First-principles data

We ran harmonic phonons in HSE06 (as a correction to r2SCAN's) on tellurium dioxide (TeO2) [#154] (element: O) and found that its lowest HSE06 optical phonon frequency at Γ (negative if imaginary) is 113 cm^-1, its highest Γ-point phonon frequency without LO-TO splitting (HSE06) is 803 cm^-1, its lowest phonon frequency at cell-doubling wavevectors (HSE06, negative if imaginary) is 34 cm^-1, its HSE06 most negative phonon frequency (0 if no imaginary modes) is 0 cm^-1, its highest HSE06 phonon frequency is 817 cm^-1 and its mean phonon wavenumber at the HSE06 level is 342 cm^-1. When TeO2 (alpha-TeO2 tetragonal, P41212) is measured, the highest zone-centre phonon is 784 cm⁻¹ (single crystal, polarized Raman).